Sc<sub>5</sub>InN<sub>6</sub> (scandium indium nitride) (space group Pmmm) was studied in DFT (r2SCAN), where its lowest optical phonon at the zone centre (negative if imaginary) equals 112.9 cm⁻¹, its mean linear thermal expansion coefficient at 300 K equals 7.942 10⁻⁶/K, its mean Grüneisen parameter at 300 K equals 1.810, its heat capacity at constant pressure at 300 K equals 233.8 J/(mol K) and its entropy at 298.15 K equals 203.6 J/(mol K).
Within DFT (PBEsol), CaAg2S2 (space group P-3m1) is found to have a lowest optical phonon at the zone centre (negative if imaginary) of 78.59 cm⁻¹, a mean linear thermal expansion coefficient at 300 K of 18.91 10⁻⁶/K, a thermal expansion coefficient across the c axis at 300 K of 16.61 10⁻⁶/K, a thermal expansion coefficient along the c axis at 300 K of 23.52 10⁻⁶/K, a mean Grüneisen parameter at 300 K of 2.028 and a heat capacity at constant pressure at 300 K of 122.25 J/(mol K).
Within DFT (PBEsol), NiCu3 (space group Pmmm) is found to have a lowest optical phonon at the zone centre (negative if imaginary) of 136.3 cm⁻¹, a mean linear thermal expansion coefficient at 300 K of 12.78 10⁻⁶/K, a mean Grüneisen parameter at 300 K of 1.962, a heat capacity at constant pressure at 300 K of 96.52 J/(mol K) and an entropy at 298.15 K of 119.60 J/(mol K).
MgCd<sub>4</sub>Se<sub>5</sub> (magnesium cadmium selenide) (space group I-4m2) was studied in DFT (r2SCAN), where its lowest optical phonon at the zone centre (negative if imaginary) equals 35.09 cm⁻¹, its mean linear thermal expansion coefficient at 300 K equals 3.748 10⁻⁶/K, its mean Grüneisen parameter at 300 K equals 0.417, its heat capacity at constant pressure at 300 K equals 238.8 J/(mol K) and its entropy at 298.15 K equals 415.2 J/(mol K).
the Mo-Ir compound MoIr (space group P4/mmm) was studied in DFT (r2SCAN), where its lowest optical phonon at the zone centre (negative if imaginary) equals 138.0 cm⁻¹, its mean linear thermal expansion coefficient at 300 K equals 6.686 10⁻⁶/K, its thermal expansion coefficient across the c axis at 300 K equals 5.990 10⁻⁶/K, its thermal expansion coefficient along the c axis at 300 K equals 8.078 10⁻⁶/K, its mean Grüneisen parameter at 300 K equals 2.483 and its heat capacity at constant pressure at 300 K equals 48.92 J/(mol K).
Within DFT (r2SCAN), Au3TaSe4 (space group P-43m) is found to have a lowest optical phonon at the zone centre (negative if imaginary) of 25.49 cm⁻¹, a heat capacity at constant pressure at 300 K of 193.76 J/(mol K) and an entropy at 298.15 K of 362.40 J/(mol K).
Within DFT (r2SCAN), MgSiO3 post-perovskite (space group Cmcm) is found to have a lowest optical phonon at the zone centre (negative if imaginary) of 205.4 cm⁻¹, a mean linear thermal expansion coefficient at 300 K of 8.198 10⁻⁶/K, a mean Grüneisen parameter at 300 K of 1.698, a heat capacity at constant pressure at 300 K of 80.65 J/(mol K) and an entropy at 298.15 K of 55.45 J/(mol K). Experiment gives MgSiO3 (Pbca) a Grüneisen parameter of 1.05 (single crystal, 295 K). Experiment gives MgSiO3 (clinoenstatite) a linear thermal expansion coefficient of 8.2 10⁻⁶/K (mean coefficient). Experiment gives MgSiO3 (phase not stated) a heat capacity of 19.45 cal/(mol K) (298.15 K) and a standard entropy of 15.4 cal/(mol K) (298 K).
Within DFT (PBEsol), La<sub>2</sub>AsTe (space group P4/mmm) is found to have a lowest optical phonon at the zone centre (negative if imaginary) of 63.09 cm⁻¹, a mean linear thermal expansion coefficient at 300 K of 10.83 10⁻⁶/K, a thermal expansion coefficient across the c axis at 300 K of 10.77 10⁻⁶/K, a thermal expansion coefficient along the c axis at 300 K of 10.94 10⁻⁶/K, a mean Grüneisen parameter at 300 K of 1.649 and a heat capacity at constant pressure at 300 K of 99.80 J/(mol K).
Within DFT (r2SCAN), the Nb-Bi compound Nb<sub>3</sub>Bi (space group Pm-3n) is found to have a lowest optical phonon at the zone centre (negative if imaginary) of 82.10 cm⁻¹, a mean linear thermal expansion coefficient at 300 K of 7.636 10⁻⁶/K, a mean Grüneisen parameter at 300 K of 1.856, a heat capacity at constant pressure at 300 K of 97.36 J/(mol K) and an entropy at 298.15 K of 136.56 J/(mol K).
Within DFT (r2SCAN), B<sub>2</sub>PAs (space group I-42d) is found to have a lowest optical phonon at the zone centre (negative if imaginary) of 224.4 cm⁻¹, a mean linear thermal expansion coefficient at 300 K of 3.366 10⁻⁶/K, a thermal expansion coefficient across the c axis at 300 K of 3.396 10⁻⁶/K, a thermal expansion coefficient along the c axis at 300 K of 3.308 10⁻⁶/K, a mean Grüneisen parameter at 300 K of 0.762 and a heat capacity at constant pressure at 300 K of 63.16 J/(mol K).
Within DFT (r2SCAN), Cu2O3 (space group Fdd2) is found to have a lowest optical phonon at the zone centre (negative if imaginary) of 153.1 cm⁻¹, a mean linear thermal expansion coefficient at 300 K of 5.814 10⁻⁶/K, a mean Grüneisen parameter at 300 K of 0.552, a heat capacity at constant pressure at 300 K of 92.05 J/(mol K) and an entropy at 298.15 K of 85.65 J/(mol K).
Sc<sub>4</sub>YN<sub>5</sub> (scandium yttrium nitride) (space group I4/m) was studied in PET-OMAD-S (machine-learned potential), where its lowest optical phonon at the zone centre (negative if imaginary) equals 208.7 cm⁻¹, its mean linear thermal expansion coefficient at 300 K equals 7.897 10⁻⁶/K, its thermal expansion coefficient across the c axis at 300 K equals 7.794 10⁻⁶/K, its thermal expansion coefficient along the c axis at 300 K equals 8.102 10⁻⁶/K, its mean Grüneisen parameter at 300 K equals 1.658 and its heat capacity at constant pressure at 300 K equals 195.7 J/(mol K).